Computed values

| Crystal | Space group | System | lab value | Theory | Remark | Result |
|---|---|---|---|---|---|---|
| NbMo2CrN2 | P4mm | +2% biaxial strain parallel to (001) | - | DFT-r2SCAN | doubtful | calculated band gap 0.00 eV |
| Sr5Te4Se | I4/mmm | - | - | r2SCAN+rVV10 | - | E above hull 19 meV per atom; atomization energy per atom 4.33 eV per atom; volumetric mass density 4.77 g/cm3; spin-orbit-corrected formation energy per atom -2.084 eV per atom |
| ZrPtGe | Pnma | - | - | DFT-r2SCAN | - | total magnetic moment per atom 0.00 μ_B/atom |
| Ca2RhNbO6 | P21/c | at a temperature of 300 K | - | DFT-r2SCAN | - | median mean free path (MFP) of heat-conducting phonons 41 nm; median group velocity v_g of the heat carriers 3.7 km s⁻¹; κ-weighted median phonon relaxation time 9.4 ps |
| Y2MnGe4O12 | Cmme | - | - | r2SCAN+U shifted to the HSE06 gap | - | long-wavelength refractive index 1.81; high-frequency dielectric constant 3.26; refractive index at 589 nm 1.83; birefringence Δn at long wavelengths 0.023; birefringence at 589 nm 0.024; Abbe's number 44 |
| ScInO3 | Pmn21 | - | - | DFT-r2SCAN | - | frequency of the highest optical mode at Γ in the computed cell 642.1 1/cm |
| In6P4SbAs | Cm | -3% biaxial strain parallel to (010) | - | DFT-PBEsol | - | softest optical mode frequency at q = 0 (negative if unstable) 26.52 1/cm |
| Fe15O16 | P1 | - | - | r2SCAN+U | - | VBM offset between the two spin channels 0.06 eV; energy separation between the spin-up and spin-down conduction band minima 0.17 eV |
| CaTaO2N | Pmc21 | - | - | DFT-r2SCAN | - | conduction-band Fröhlich electron–phonon coupling constant 1.82; electron polaron binding energy 145 meV; electron polaron effective mass 1.1 m_e; ⟨ħω_LO⟩ 78 meV |
| SrAmVO4 | I4mm | - | - | r2SCAN+U | - | hyperbolic bandwidth 0.12 eV; absorptive part ε_2 of the interband dielectric function averaged from 800 to 2500 nm 7.7 |
| La2Sn3 | P4/mbm | - | - | DFT-r2SCAN | - | interband contribution to ε_2 at 0.5 eV 49; interband contribution to ε_2 at 0.75 eV 38; interband contribution to ε_2 at 1 eV 39; interband contribution to ε_2 at 1.25 eV 38; interband contribution to ε_2 at 1.5 eV 25; interband contribution to ε_2 at 2 eV 20 |
| SrMnI4 | C2/m | - | - | r2SCAN+U+rVV10 | - | Mn spin moment magnitude (with SOC) 4.65 μ_B |
| AlSb(110)/Zn2SnO4(100) [spinel (110)] junction | - | - | - | r2SCAN+rVV10 with HSE06 band edges | - | valence band offset ΔE_v (positive if lower in Zn2SnO4) 2.34 eV; conduction band offset ΔE_c (positive if lower in Zn2SnO4) 1.08 eV |
| WPt2 | Immm | - | - | DFT-PBEsol | - | density of electronic states g(E) within roughly 0.4 eV on either side of the Fermi level 0.513 states/eV per atom |
| NiAs-type AuSn | - | - | resistivity 11.1 μΩ cm (298 K) | DFT-r2SCAN | - | resistivity at 300 K with current parallel to a 11 uOhm cm; ρ (I ∥ c) at 300 K 15 uOhm cm |
| ZrVSi2O7 | C2 | - | - | r2SCAN+U | - | C44 98.1 GPa; C55 94.8 GPa; C66 68.4 GPa; C15 -13.9 GPa; C25 36.5 GPa; C35 16.1 GPa |
| hexagonal lanthanum oxide | - | - | - | DFT-r2SCAN | - | C11 212 GPa; C12 127 GPa; C13 85.2 GPa; C33 134 GPa; C44 63.8 GPa; C14 31.2 GPa |
| Cu3SbS4 | P-43m | - | Cu3SbS4 (I-42m): volume 19.55 Å³/atom (diffraction) | PET-OMAD-S (machine-learned potential) | - | volume 19.0 Å³/atom |
| GdPt2Sn | P63/mmc | - | - | DFT-r2SCAN | - | gadolinium 5d occupation number per atom 2.1; Gd 5d-band center vs. E_F (occupied states) -2.92 eV; gadolinium 4f occupation number per atom 7.1; Gd 4f-band center vs. E_F (occupied states) -5.03 eV; platinum 5d occupation number per atom 9.0; Pt 5d-band center vs. E_F (occupied states) -3.36 eV |
| Y2Ti3MnAl4C2 | Fmmm | - | - | DFT-PBEsol | not the ground state | volume 16.2 Å³/atom |
| CsNdTe2 | R-3m | - | - | r2SCAN and r2SCAN+rVV10 | - | highest polar LO phonon frequency 160 1/cm |
| Cu12GaSi3 | P4/mmm | - | - | DFT-r2SCAN | - | nearest-neighbour bond length d(Cu–Si) 2.52 Å; closest Cu–Cu contact distance 2.53 Å; nearest-neighbour bond length d(Cu–Ga) 2.55 Å |
| In2Al4As3P3 | P3m1 | -0.75% biaxial strain parallel to (0001) | - | PET-OMAD-S (machine-learned potential) | - | E(ε) − E(0) 1.190 meV per atom; average in-plane stress (σ_xx + σ_yy)/2 (tensile > 0) -1.102 GPa |
| C12H20F2GeN2O2 | C2/c | - | - | r2SCAN+rVV10 | - | nitrogen 2p occupation number per atom 3.2; nitrogen 2p band centre (filled states only, valence band top at zero) -4.45 eV; hydrogen 1s occupation number per atom 0.7; hydrogen 1s band centre (filled states only, valence band top at zero) -4.53 eV; germanium 4s occupation number per atom 0.9; germanium 4s band centre (filled states only, valence band top at zero) -7.31 eV |